DFT results

1. RuAlBa₂O₆ in Fm3̄m, #225: r2SCAN largest spin moment within a sphere 1.49 μB
2. PuAuKSe₃ in Cmcm, #63: r2SCAN+rVV10 largest spin moment within a sphere 4.32 μB
3. Fe₂Hf₂Ge₂C in C2/m, #12: r2SCAN largest spin moment within a sphere 2.25 μB
4. TiInI₄ in C2/m, #12: r2SCAN+U+rVV10 largest spin moment within a sphere 1.01 μB
5. Sn₄Fe in P4/mmm, #123: r2SCAN largest spin moment within a sphere 2.73 μB
6. Na₃MoP₂O₈ in P3̄m1, #164: r2SCAN+U largest spin moment within a sphere 1.74 μB
7. NpICl₃ in P2₁/m, #11: r2SCAN+rVV10 largest spin moment within a sphere 2.89 μB
8. CrXeF6 in P21/c: r2SCAN+U+rVV10 largest spin moment within a sphere 1.56 μB, best other order less best altermagnet 0.0 meV per magnetic atom
9. Mn₃OCl₅ in P1̄, #2: r2SCAN+U+rVV10 largest spin moment within a sphere 4.40 μB
10. NiV₇ in I4/mmm, #139: r2SCAN largest spin moment within a sphere 0.19 μB
11. HfMn2Pt8 in C2/m: r2SCAN largest spin moment within a sphere 4.03 μB
12. LiFePO4 in Pnma: r2SCAN+U largest spin moment within a sphere 3.49 μB, mean spin splitting in the top 1 eV of filled states 0.002 eV, mean spin splitting in the bottom 1 eV of empty states 0.002 eV, best other order less best altermagnet 0.1 meV per magnetic atom [observed: ordered moment = 3.8 μB (olivine, for Fe, neutron diffraction)]
13. Gd₂H₂IBr₃ in P3m1, #156: r2SCAN+rVV10 largest spin moment within a sphere 6.87 μB
14. A-phase VO₂ in P4/ncc, #130: r2SCAN+U largest spin moment within a sphere 0.73 μB, mean spin splitting in the top 1 eV of filled states 0.002 eV, mean spin splitting in the bottom 1 eV of empty states 0.002 eV, best other order less best altermagnet 0.2 meV per magnetic atom
15. NiAs-type FeSb: r2SCAN largest spin moment within a sphere 2.51 μB, best other order less best altermagnet -237 meV per magnetic atom
16. Mo₂LaF₁₁ in Ibam, #72: r2SCAN+U largest spin moment within a sphere 1.14 μB, best other order less best altermagnet -6.8 meV per magnetic atom
17. VTiMg₁₄O₁₆ in Pmmm, #47: r2SCAN+U largest spin moment within a sphere 2.18 μB
18. NiCu₂O₄ in Fdd2, #43: r2SCAN+U largest spin moment within a sphere 1.65 μB, best other order less best altermagnet -4.2 meV per magnetic atom
19. Mg3CrTa3N8 in R-3m: r2SCAN largest spin moment within a sphere 2.31 μB
20. UAu₂Rb₂Te₄ in C2/m, #12: r2SCAN+rVV10 largest spin moment within a sphere 2.29 μB
21. LuMnSi in Pnma: r2SCAN largest spin moment within a sphere 3.49 μB, best other order less best altermagnet -13 meV per magnetic atom [observed: ordered moment = 2.18 μB (for Mn, at 2 K, by neutron diffraction)]
22. Al₂Ga₂Fe₂Ba₃O₁₂ in P2₁, #4: r2SCAN+U largest spin moment within a sphere 3.76 μB, mean spin splitting in the top 1 eV of filled states 0.012 eV, mean spin splitting in the bottom 1 eV of empty states 0.002 eV, best other order less best altermagnet 0.0 meV per magnetic atom
23. Ag₂FeB₂O₆ in P1̄, #2: r2SCAN+U largest spin moment within a sphere 4.01 μB
24. RhMnAgCl₆ in P3̄1c, #163: r2SCAN+U largest spin moment within a sphere 4.49 μB